Calculated properties

formula & symmetry & case & functional & remark & result & experimental value \\
\hline
HgAg2GeTeSe3 & Cm & - & r²SCAN + spin-orbit coupling & The undoped crystal's own electrons and holes change the coefficient by 10 μV/K or more up to 10¹⁹ per cm³ at 300 K, up to 10²⁰ at 600 K and up to 10²⁰ at 900 K, and the second set's often at heavier doping and lower temperature too. Those values, of which some even have their sign reversed, hang on the gap, and on giving electrons and holes the same relaxation time. r2SCAN usually makes a gap too narrow. HSE06 gives these bands a gap of 0.35 eV & undoped thermopower S at room temperature with relaxation time inversely proportional to the DOS -100 uV/K; undoped thermopower S at 600 K with relaxation time inversely proportional to the DOS -59 uV/K; undoped thermopower S at 900 K with relaxation time inversely proportional to the DOS -43 uV/K & - \\
Mg7P3 & P63mc & - & r²SCAN+SOC & - & average DOS within approximately ±0.4 eV of the Fermi level 0.294 states/eV per atom & - \\
WMgO4 & C2/m & - & r²SCAN & - & volume per atom 13 Å³ per atom & WMgO4 (P2/c): volume = 10.98 Å³/atom (diffraction) \\
CuLa6Se5 & C2/m & neutral selenium monovacancy (site 3 of 3), 36-atom cell & r²SCAN & - & average DOS within approximately ±0.4 eV of the Fermi level 0.686 states/eV per atom & - \\
Pd2Ni9Fe & P4/mmm & - & EAM (force field) & without LO-TO splitting & ω_max(Γ) 296 1/cm & - \\
Co15Zn8BiS32 & R-3m & - & r²SCAN & - & shear modulus of elasticity 56 GPa; E-modulus 143 GPa & - \\
Ga2SeS2 & Cc & - & r²SCAN & - & average atomic basin volume of gallium from Bader analysis 13.2 Å³; average atomic basin volume of selenium from Bader analysis 30.3 Å³; average atomic basin volume of sulfur from Bader analysis 29.2 Å³ & - \\
rutile cobalt(II) fluoride (110)/orthorhombic TcP3 (100) junction & - & - & r²SCAN+rVV10 & - & interface separation energy 0.979 J/m2; smallest cross-interface atomic separation 2.23 Å; potential step due to the interface dipole 1.00 eV & - \\